Computed values

Al4RhCu3 [Im-3m]
functional: DFT-r2SCAN
volume per atom: 13.0 Å3/atom

CoCr2 [Fd-3m]
functional: HISS
volume per atom: 10.9 Å3/atom

27H-SiC, +0.5% biaxial strain in the (0001) plane
functional: MACE-MPA-0 (machine-learned potential)
volume per atom: 10.7 Å3/atom
experiment: unstrained SiC (R3m): volume 10.34 Å³/atom (diffraction)

Al2Ni2PtIrTi2 [P-4m2]
functional: DFT-r2SCAN
volume per atom: 13.7 Å3/atom

MnBaGe [P4/nmm], -1% biaxial strain in the (100) plane
functional: DFT-r2SCAN
remark: doubtful: this method may have relaxed the cell to another structure than the given one
volume per atom: 31.5 Å3/atom
experiment: unstrained MnBaGe (P4/nmm): volume 26.93 Å³/atom (diffraction)

C15H17N3O4 [P-1]
functional: r2SCAN+rVV10
volume per atom: 9.0 Å3/atom

SnThTl2S4 [P2/m]
functional: SevenNet-0 (machine-learned potential)
volume per atom: 28.5 Å3/atom

Rh2MgSe4 [Fd-3m]
functional: r2SCAN+rVV10
volume per atom: 21.2 Å3/atom

PaKCs2S4 [P2/m]
functional: r2SCAN+rVV10
volume per atom: 31.9 Å3/atom

BiAl2PTe4 [P2/m]
functional: BEEF-vdW
volume per atom: 27.8 Å3/atom

TaAl5 [Amm2]
functional: DFT-r2SCAN
volume per atom: 16.1 Å3/atom

Mo2TiTa [C2/m]
functional: SevenNet-0 (machine-learned potential)
volume per atom: 16.6 Å3/atom

CdAcPO [P4/nmm]
functional: DFT-r2SCAN
volume per atom: 21.3 Å3/atom

Pd5Co [R32], at 3 GPa
functional: MEAM (force field)
volume per atom: 13.8 Å3/atom

W2TiHfSi2 [Amm2]
functional: DFT-HSE06
volume per atom: 15.7 Å3/atom

PdC10N2H8I2Cl2 [P-1]
functional: r2SCAN+rVV10
volume per atom: 13.5 Å3/atom
experiment: volume 13.85 Å³/atom (150 K, diffraction)

triclinic tetrathiafulvalene (C6H4S4), at 4 GPa
functional: r2SCAN+D3(BJ)
volume per atom: 11.8 Å3/atom
experiment: C6H4S4 (P-1) at ambient pressure: volume 14.46 Å³/atom (100 K, diffraction)

Ti2SnSe6 [P-31m], at 2 GPa
functional: rev-vdW-DF2
volume per atom: 22.1 Å3/atom

Ga5N2As3 [R3m]
functional: DFT-PBEsol
volume per atom: 17.9 Å3/atom

NaGeBiTe3 [P3m1]
functional: PET-OMat-S (machine-learned potential)
volume per atom: 31.7 Å3/atom

OsWTa2 [Fm-3m]
functional: DFT-r2SCAN
volume per atom: 16.3 Å3/atom

Mg2Mo3O8 [P63mc]
functional: r2SCANh
volume per atom: 10.8 Å3/atom
experiment: volume 10.93 Å³/atom (293 K, diffraction)

AlAg [Pmmn]
functional: DFT-r2SCAN
volume per atom: 16.3 Å3/atom
experiment: AlAg (R-3m): volume 17.18 Å³/atom (diffraction)

GaTiZrC [Pm], 1 + 1 superlattice
functional: DFT-PBEsol
volume per atom: 14.9 Å3/atom

C6H8O4Zn [P2/c]
functional: r2SCAN+rVV10
volume per atom: 9.0 Å3/atom
experiment: volume 9.40 Å³/atom (123 K, diffraction)

MoVP2 [P3m1]
functional: PET-MAD-S 1.6 (machine-learned potential)
volume per atom: 13.8 Å3/atom

InAgSr6 [I4/mmm], -0.75% uniaxial strain along [110]
functional: MACE-MPA-0 (machine-learned potential)
volume per atom: 43.3 Å3/atom

inverse trirutile Cr2WO6 [P42/mnm]
functional: r2SCAN+U
volume per atom: 10.4 Å3/atom
experiment: volume 10.28 Å³/atom (diffraction)

TiSnO4 [I-4m2], +4.5% biaxial strain in the (001) plane
functional: rigid-ion Morse (force field)
volume per atom: 12.9 Å3/atom

CoGaGeO5 [Pnma]
functional: r2SCAN+U
volume per atom: 11.1 Å3/atom

Pd3Co5 [R3m], no spin
functional: DFT-PBEsol
volume per atom: 11.8 Å3/atom

Zn6CaGe2 [P4/mmm]
functional: DFT-r2SCAN
volume per atom: 16.9 Å3/atom